{"compound": "C22H30N4O6", "space_group": "P-1", "method": "r2SCAN+rVV10", "formation energy [eV per atom]": -0.27}
{"compound": "ordered W0.5Mo0.5S2", "space_group": "P-6m2", "system": "at a temperature of 300 K", "method": "r2SCAN+rVV10", "median mean free path of heat-carrying phonons [nm]": 280, "median group speed of heat-conducting phonon modes [km/s]": 3.2, "median lifetime of heat-carrying phonons [ps]": 59}
{"compound": "K2AcIrO6", "space_group": "C2/m", "method": "HSE06", "theoretical direct gap E_g^dir [eV]": 0.97}
{"compound": "IrAsO4", "space_group": "C2/c", "method": "MACE-MPA-0 (machine-learned potential)", "formation energy [eV per atom]": -1.04}
{"compound": "KTaO3/YInxLu1−xO3 (x = 0.75), (001) orientation, at the in-plane lattice constant of YIn0.75Lu0.25O3", "method": "a dielectric-dependent hybrid with spin–orbit coupling", "remark": "this method failed a lab check: barrier for electrons", "electron barrier from the first layer into the second layer [eV]": 1.559}
{"compound": "Cu5AgBe4", "space_group": "P4/m", "method": "r2SCAN", "formation energy [eV per atom]": -0.01}
{"compound": "BaY4Au5", "space_group": "P4/mmm", "method": "r2SCAN", "elastic constant C11 [GPa]": 112, "elastic constant C12 [GPa]": 60.7, "elastic constant C13 [GPa]": 59.7, "elastic constant C33 [GPa]": 122, "elastic constant C44 [GPa]": 25.2, "elastic constant C66 [GPa]": 35.0}
{"compound": "ilmenite-type CaSnO3 (01-12) grown on tetragonal InGaAs2 (112) [zincblende (110)]", "method": "r2SCAN+rVV10", "work of separation per unit area [J m⁻²]": 0.748, "shortest film–substrate distance [Å]": 1.92, "potential step due to the interface dipole [eV]": -0.992}
{"compound": "CuIr2Te4", "space_group": "Fd-3m", "method": "r2SCAN", "reflectance at 450 nm [%]": 47, "reflectance at 550 nm [%]": 42, "reflectance at 633 nm [%]": 42, "reflectance at 650 nm [%]": 42}
{"compound": "Sr4Sn5Si2", "space_group": "P2/m", "method": "r2SCAN", "ρλ product along the least favorable axis [×10⁻¹⁶ Ω m²]": 33.9}
{"compound": "Rb2LiPaTe4", "space_group": "P2/m", "method": "r2SCAN+rVV10", "electric field gradient V_zz at Li [×10²¹ V/m²]": 0.012, "EFG asymmetry (Li)": 0.25, "magnitude of the Li quadrupole coupling constant [MHz]": 0.012, "highest-frequency Li NQR line [MHz]": 0.006, "electric field gradient V_zz at Pa [×10²¹ V/m²]": -23.3, "EFG asymmetry (Pa)": 0.57}
{"compound": "SrPt4Ga2Al", "space_group": "R-3m", "method": "r2SCAN", "intraband plasma frequency [eV]": 5.34, "√⟨v_F²⟩ [×10⁵ m/s]": 6.96, "resistivity–mean free path product (ρλ) [×10⁻¹⁶ Ω m²]": 13.3, "lowest plasma frequency ω_p [eV]": 3.53, "max. plasma freq. [eV]": 6.04, "ρ_0λ along the best axis [×10⁻¹⁶ Ω m²]": 10.2}
{"compound": "NaMo2O2(PO4)(P2O7)", "space_group": "P-1", "observed": "volume 12.98 Å³/atom (diffraction)", "method": "r2SCAN+U", "mean atomic volume [Å3/atom]": 13.4}
{"compound": "Li3Cu3SeS2", "space_group": "Cmcm", "method": "HSE06", "theoretical band gap [eV]": 1.98}
{"compound": "hcp Er (0001) grown on tetragonal CdZnTe2 (112) [zincblende (110)], coincidence cell 3", "method": "r2SCAN+rVV10", "remark": "this method failed a lab check: work of separation", "work of separation per unit area [J m⁻²]": 1.92}
{"compound": "MgHg4STe4", "space_group": "I-4m2", "system": "+1.5% equibiaxial strain in (001)", "method": "r2SCAN+D4", "E(ε) − E(0) [meV/atom]": 1.668, "mean biaxial stress (tension positive) [GPa]": 0.539}